{"compound": "rhombohedral Lu₂C", "space_group": "R3̄m", "method": "PBEsol+SOC", "DOS within ~0.2 eV of EF [states/eV per atom]": 0.775}
{"compound": "orthorhombic TiMo₇", "space_group": "Cmmm", "method": "LDA", "DOS within ~0.2 eV of EF [states/eV per atom]": 0.719}
{"compound": "cubic TaNi₇", "space_group": "Fm3̄m", "system": "+3% uniaxial strain along [110]", "method": "LDA", "DOS within ~0.2 eV of EF [states/eV per atom]": 1.359, "largest on-site spin moment [μ_B]": 0.000}
{"compound": "orthorhombic YNi₄Sn", "space_group": "Cmmm", "method": "GGA-PBEsol", "DOS within ~0.2 eV of EF [states/eV per atom]": 0.766}
{"compound": "rhombohedral NiPt", "space_group": "R3̄m", "system": "+0.75% biaxial strain in the (10-10) plane", "method": "LDA", "DOS within ~0.2 eV of EF [states/eV per atom]": 1.633, "mean magnitude of the group velocity on the Fermi surface [10⁵ m/s]": 3.112, "spin polarization ratio near the Fermi energy [%]": -66.26, "largest on-site spin moment [μ_B]": 0.755, "experimental value": "unstrained Ni0.5Pt0.5 (alloy, Fm-3m): ordered moment 0.28 μB (for Ni, magnetic diffuse neutron scattering)"}
{"compound": "orthorhombic LaRhSn₂", "space_group": "Cmcm", "system": "(100)-oriented surface, 4.5 Å film", "method": "HSE12s", "DOS within ~0.2 eV of EF [states/eV per atom]": 0.486}
{"compound": "tetragonal CaPt₃B", "space_group": "P4mm", "method": "r²SCAN", "DOS within ~0.2 eV of EF [states/eV per atom]": 0.319}
{"compound": "rhombohedral MgCo₄Ga₃", "space_group": "R3̄m", "method": "HISS", "DOS within ~0.2 eV of EF [states/eV per atom]": 0.155}
{"compound": "trigonal Mn₆Al₂O", "space_group": "P3̄m1", "method": "PBEsol+SOC", "DOS within ~0.2 eV of EF [states/eV per atom]": 0.877, "largest on-site spin moment [μ_B]": 2.985, "magnitude of the largest atomic orbital magnetic moment [μ_B]": 0.006}
{"compound": "hexagonal HfZnIn", "space_group": "P6₃/mmc", "method": "HSE", "DOS within ~0.2 eV of EF [states/eV per atom]": 0.246}
{"compound": "Pt2PdNiSi4", "space_group": "Pm", "method": "GGA-PBEsol", "DOS within ~0.2 eV of EF [states/eV per atom]": 0.267}
{"compound": "tetragonal CaPtSn", "space_group": "P4/nmm", "method": "LDA", "DOS within ~0.2 eV of EF [states/eV per atom]": 0.599}
{"compound": "monoclinic Zr₃Ga₇", "space_group": "C2/m", "system": "(110)-oriented surface, 7.7 Å film", "method": "v2-sregTM", "DOS within ~0.2 eV of EF [states/eV per atom]": 0.409}
{"compound": "Ti2Ag", "space_group": "I4/mmm", "system": "-1.5% uniaxial strain along [001]", "method": "LDA", "DOS within ~0.2 eV of EF [states/eV per atom]": 0.668, "mean magnitude of the group velocity on the Fermi surface [10⁵ m/s]": 3.338}
{"compound": "AlB2-type zirconium diboride", "system": "+1.5% shear strain between [0001] and [1-100]", "method": "HSE", "DOS within ~0.2 eV of EF [states/eV per atom]": 0.082, "strain energy Es [meV/atom]": 1.970, "shear stress τ [GPa]": 4.139}
{"compound": "CoPdNi2", "space_group": "P4/mmm", "system": "(110) surface, 7.3 Å film", "method": "vdW-DF2", "DOS within ~0.2 eV of EF [states/eV per atom]": 1.382, "spin polarization ratio near the Fermi energy [%]": -71.21, "largest on-site spin moment [μ_B]": 1.863}
{"compound": "tetragonal NbRu₅Ge₄", "space_group": "P4/mmm", "system": "on the lattice of NbRu5Si4", "method": "HSE", "DOS within ~0.2 eV of EF [states/eV per atom]": 0.305}
{"compound": "AgCO3", "space_group": "R-3c", "system": "+2% biaxial strain in the (0001) plane", "method": "r²SCAN", "DOS within ~0.2 eV of EF [states/eV per atom]": 0.481, "strain energy Es [meV/atom]": 3.239, "half-trace of the in-plane stress tensor (compression negative) [GPa]": 2.464}
{"compound": "trigonal Ta₂Mo₂CN₃", "space_group": "P3m1", "method": "SCAN", "DOS within ~0.2 eV of EF [states/eV per atom]": 0.308}
{"compound": "Mo2VC", "space_group": "P63/mmc", "method": "r2SCAN+D3(BJ)", "DOS within ~0.2 eV of EF [states/eV per atom]": 0.559, "spin polarization ratio near the Fermi energy [%]": 22.68, "largest on-site spin moment [μ_B]": 1.158}
{"compound": "hexagonal Ba₂Zn₂SnAs", "space_group": "P6̄m2", "method": "r²SCAN", "DOS within ~0.2 eV of EF [states/eV per atom]": 0.728, "orientationally averaged unscreened plasma frequency [eV]": 3.073, "ħω_p,ab [eV]": 3.683, "unscreened plasma frequency along c [eV]": 1.095, "(ρλ)_avg over directions [10⁻¹⁶ Ω m²]": 20.54, "resistivity–mean free path product in the basal plane [10⁻¹⁶ Ω m²]": 14.67}
{"compound": "trigonal V₃Mo₂Cr₄", "space_group": "P3̄m1", "system": "+4.5% shear strain between [1-100] and [11-20]", "method": "GGA-PBEsol", "DOS within ~0.2 eV of EF [states/eV per atom]": 0.572, "strain energy Es [meV/atom]": 7.400, "shear stress τ [GPa]": 4.296}
{"compound": "monoclinic Y₅ZrSb₆", "space_group": "C2/m", "system": "(010)-oriented surface, 6.4 Å film", "method": "HSEsol", "DOS within ~0.2 eV of EF [states/eV per atom]": 0.484}
{"compound": "tetragonal Pt₅InGe", "space_group": "P4/mmm", "method": "GGA-PBEsol", "DOS within ~0.2 eV of EF [states/eV per atom]": 0.480, "isotropic shear modulus μ (Hill approximation) [GPa]": 73.23, "E_VRH [GPa]": 197.6, "c11 [GPa]": 292.1, "c12 [GPa]": 198.5, "c13 [GPa]": 172.9}
{"compound": "AlB2-type chromium diboride", "method": "TM", "DOS within ~0.2 eV of EF [states/eV per atom]": 0.649, "mean magnitude of the group velocity on the Fermi surface [10⁵ m/s]": 3.157, "spin polarization ratio near the Fermi energy [%]": 49.06, "largest on-site spin moment [μ_B]": 1.521, "experimental value": "ordered moment 0.5 μB (hexagonal C32 (AlB2-type), single crystal, for Cr, neutron scattering)"}
{"compound": "cubic tungsten", "space_group": "Fd3̄m", "method": "vdW-DF3-opt2", "DOS within ~0.2 eV of EF [states/eV per atom]": 1.393}
{"compound": "rhombohedral Ti₂V₂C₃", "space_group": "R3m", "system": "+1% biaxial strain in the (0001) plane", "method": "rev-vdW-DF2", "DOS within ~0.2 eV of EF [states/eV per atom]": 0.524}
{"compound": "cubic TiCu₅", "space_group": "F4̄3m", "system": "+1% uniaxial strain along [110]", "method": "r²SCAN", "DOS within ~0.2 eV of EF [states/eV per atom]": 0.668, "strain energy Es [meV/atom]": 0.748, "axial stress under uniaxial loading (tensile positive) [GPa]": 1.865}
{"compound": "Lu5CSe4", "space_group": "I4/m", "method": "BLYP", "DOS within ~0.2 eV of EF [states/eV per atom]": 0.487}
{"compound": "In4SSe", "space_group": "C2/m", "method": "rVV10", "DOS within ~0.2 eV of EF [states/eV per atom]": 0.262, "isotropic shear modulus μ (Hill approximation) [GPa]": 12.52, "E_VRH [GPa]": 32.33, "ν_VRH": 0.291, "longitudinal sound velocity vl (polycrystalline) [km s⁻¹]": 2.779, "S-wave velocity of the polycrystalline material [km s⁻¹]": 1.509}
{"compound": "tetragonal ordered PdGe₀.₄Si₀.₆", "space_group": "P4/mmm", "method": "r2SCAN+rVV10", "DOS within ~0.2 eV of EF [states/eV per atom]": 0.406}
{"compound": "tetragonal ordered LaP₀.₅As₀.₅", "space_group": "P4/mmm", "method": "OFR2", "DOS within ~0.2 eV of EF [states/eV per atom]": 0.062}